First-principles data

r²SCAN+rVV10 predicts that MnNbTe4 in P2/m has a worst-axis ρ0λ of 51.7 ×10⁻¹⁶ Ω m² and a charge-current spin polarization Pj of 43 %. r²SCAN+U gives CrSnVO₆ in P4₂nm a Cr root mean square displacement (1D RMSD) at 298 K of 0.056 Å, a Sn root mean square displacement (1D RMSD) at 298 K of 0.060 Å, a V root mean square displacement (1D RMSD) at 298 K of 0.066 Å and an O root mean square displacement (1D RMSD) at 298 K of 0.071 Å. r²SCAN gives NiPd₇Te in Amm2 (remark: the magnetic order is undecided) a net spin moment of 0.2 Bohr magnetons per atom. r²SCAN+U predicts that ZnMnTeO6 in P-31c (at 300 K) has a lattice thermal conductivity κL of an individual 100 nm crystallite along the a axis of 6.5 W/mK, a b-axis lattice thermal conductivity of a single 100 nm grain of 6.5 W/mK and a phonon thermal conductivity in the c direction inside one 100 nm grain of 3.6 W/mK. r²SCAN gives Er2Cu(SO4)2(TeO3)2 in P-1 (at 300 K) a force from third-order IFCs as % of that from second-order IFCs at classical thermal displacements of 13, a four-phonon share of heat-carrying phonon scattering in per cent of 15 and a coherence contribution to lattice thermal conductivity in percent of 13. MACE-MPA-0 (machine-learned potential) gives YAuGa in P6₃/mmc a G_VRH of 41.95 GPa, a VRH Young's modulus of 107.6 GPa, a Poisson's ratio (Hill) of 0.283, an isotropic aggregate VP of 3.860 km s⁻¹, an aggregate shear-wave velocity VS of 2.125 km s⁻¹ and a Debye temperature from elastic wave velocities of 254.8 K. r²SCAN+rVV10 predicts that C30H40S8 in P-1 has an energy separation between the two highest valence bands of 0.22 eV. r²SCAN gives MnPdAs in P6̄2m an occupation n_4p per As atom of 4.0 and a mean energy of the filled arsenic 4p states measured from the Fermi level of -4.49 eV. r²SCAN gives PdP₂O₆ in Pmna a volume per atom of 14 Å^3/atom. Measurements on it find a volume of 13.41 Å³/atom (diffraction). HSE06 gives Ge₅P₁₂Se₅ in Pm a calculated Eg (direct) of 1.07 eV. r²SCAN predicts that MnGaCr₄S₈ in F4̄3m has a principal EFG component Vzz at the Mn site of 0.00 ×10²¹ V/m², a principal EFG component Vzz at the Ga site of 0.00 ×10²¹ V/m², a principal EFG component Vzz at the Cr site of -0.78 ×10²¹ V/m², an EFG asymmetry (Cr) of 0.00, a magnitude of the Cr quadrupole coupling constant of 2.83 MHz and a highest Cr NQR frequency of 1.41 MHz. r²SCAN+SOC gives ordered Sc₂Te₂.₅S₀.₅ in C2/m (remark: The undoped crystal's own electrons and holes change the coefficient by 10 μV/K or more up to 10²¹ per cm³ at 300 K, up to 10²¹ at 600 K and up to 10²¹ at 900 K, and the second set's often at heavier doping and lower temperature too. Those values, of which some even have their sign reversed, hang on the overlap, and on giving electrons and holes the same relaxation time. r2SCAN can close a real gap) an intrinsic σ/τ at room temperature of 42 ×10¹⁸ per Ω m s, an intrinsic σ/τ at 600 K of 44 ×10¹⁸ per Ω m s and an intrinsic σ/τ at 900 K of 47 ×10¹⁸ per Ω m s. PBEsol predicts that CrFe3Te4 in P-43m (-3% biaxial strain in the (001) plane, other dimensions held) has an E(ε) − E(0) of 5.576 meV atom⁻¹ and a direction-averaged in-plane stress σip (positive for tension) of -1.716 GPa. HSE06 predicts that V₃OF₁₁ in P2₁ has a calculated VBM–CBM gap of 3.5 eV. r²SCAN gives Sr₂Ag₂Zn₃ in C2/m an occupation n_4d per Ag atom of 9.9, a mean energy of the filled silver 4d states measured from the Fermi level of -5.08 eV, an occupation n_3d per Zn atom of 10 and a mean energy of the filled zinc 3d states measured from the Fermi level of -7.51 eV. r²SCAN predicts that Na₂Si₂S₅ in Cmcm has an E_hull of 0.0 meV atom⁻¹, a crystal binding energy relative to isolated atoms of 3.98 eV per atom and a volumetric mass density of 2.06 g/cc. In the lab, Na2Si2S5 (orthorhombic) shows a density of 2.09 g/cm³ (experimental density). r²SCAN+rVV10 with HSE06 band edges gives Sb on Ga's site in GaAl2Sb3 in Cc (in the growth that favours it most) (remark: further charges may be stable) a defect formation energy ΔHD,q (q = +2, EF = EV) of 0.53 eV, a defect formation energy ΔHD,q (q = +1, EF = EV) of 0.96 eV and a defect formation energy ΔHD,q (q = 0, EF = EV) of 1.76 eV. r²SCAN gives Sr₂(O₂)F₂ in C2/m an avg. Bader vol. (Sr) of 16.7 Å3, an avg. Bader vol. (O) of 13.4 Å3 and an avg. Bader vol. (F) of 16.3 Å3. r²SCAN with HSE06 band edges predicts that Mg on La's site in La2NBr2F in Ibam has a number of unpaired electrons in the +1 charge state of 0.00, a number of unpaired electrons in the 0 charge state of 1 and a number of unpaired electrons in the -1 charge state of 0.00. r²SCAN+SOC gives mobile electrons in chalcopyrite In₀.₅Ga₀.₅Sb (remark: The undoped crystal's own electrons and holes change the coefficient by 10 μV/K or more up to 10¹⁸ per cm³ at 600 K and up to 10¹⁹ at 900 K, and the second set's often at heavier doping and lower temperature too. Those values hang on the gap, and on giving electrons and holes the same relaxation time. r2SCAN usually makes a gap too narrow. HSE06 gives these bands a gap of 0.39 eV) a thermoelectric power at room temperature and a carrier density of 1e+18 cm⁻³ of -61 uV/K and a thermoelectric power at room temperature and a carrier density of 1e+19 cm⁻³ of -65 uV/K. r²SCAN with HSE06 band edges gives a V_{O} center in ordered Hf₀.₂₅Zr₀.₇₅O₂ in I4̄2m (site 8i at 0.25 0.25 0.1) (remark: further charges may be stable) a no-phonon line energy for hole trapping by the defect in charge state 0 of 4.45 eV, a Franck–Condon shift for hole capture at charge 0 of 1.08 eV, an average vibrational quantum for hole capture by a center of charge 0 of 48 meV, a lower limit on the Huang–Rhys factor for hole capture by a center of charge 0 of 22.6, a classical activation energy for non-radiative capture of a hole by the defect with charge 0 of 2.64 eV and a luminescence peak if a centre of charge 0 captures a hole radiatively of 3.37 eV. r²SCAN predicts that Ca₄Ag₃Au in Pmm2 has a worst-axis ρ0λ of 18.7 ×10⁻¹⁶ Ω m². r²SCAN predicts that BaAg2BiF8 in Pmn21 has a calculated band gap with SOC of 0.00 eV. r²SCAN gives K₂EuF₆ in Immm a potassium phonon band centre of 141 cm^-1, a europium phonon band centre of 147 cm^-1 and a fluorine phonon band centre of 244 cm^-1. r²SCAN and r²SCAN+rVV10 gives RbAs in P2₁2₁2₁ a maximum polar LO phonon wavenumber of 211 cm^-1. r²SCAN predicts that BaLa₂In₂S₇ in Pbam has an ε∞ of 6.36, an ε_ion of 17.5, a refractive index n of 2.52, a Δn of 0.029, a R (below Eg) of 0.187 and an αel of 45.7 Å³ per formula unit. r²SCAN predicts that wolframite-type ScTaO₄ in P2/c (+2% uniaxial strain along [100], other dimensions held) has a calculated VBM–CBM gap of 4.5 eV. r²SCAN+rVV10 gives non-crystalline Sn₀.₆₆Ga₀.₃₄O₁.₈₃ (remark: a learned potential made the glass) a 300 K min. thermal conductivity (Cahill-Pohl) of 0.99 W/mK, a Cahill-Pohl minimum thermal conductivity at high temperature of 1.1 W/mK, a compressional wave velocity of 5.30 km s⁻¹ and a transverse speed of sound of 2.77 km s⁻¹. r²SCAN gives Al7BN8 in Cm a slope of Eg(T) at room temperature of -0.48 meV/K, a zero-point motion correction to the bandgap of -477 meV, a band gap renormalization at room temperature of -539 meV, a change in band gap from 0 to 300 K of -62 meV and an average high-frequency dielectric constant ε∞ of 4.30. r²SCAN predicts that TiVWAl in F4̄3m has an absorption cross section per unit volume of a small sphere in water from 400 to 700 nm of 10 μm²/μm³ and an absorption cross section per unit volume of a small sphere in water from 700 to 1350 nm of 3.6 μm²/μm³. DD-PBE0 gives 2H-SnS₂ (-2% uniaxial strain along [1-100]) a calculated minimum direct energy gap of 2.711 eV. In experiments on unstrained SnS2 (CdI2 type (C6), P-3m1), the smallest direct gap is 2.88 eV (direct transition, optical absorption). r²SCAN gives a dilute solid solution of silicon in ZrAl₈C₇ in R3̄m (remark: it replaces Al) a ΔH_sol at saturation of -0.54 eV and a relaxation volume ΔV_rel of -5.3 Å³ per solute atom.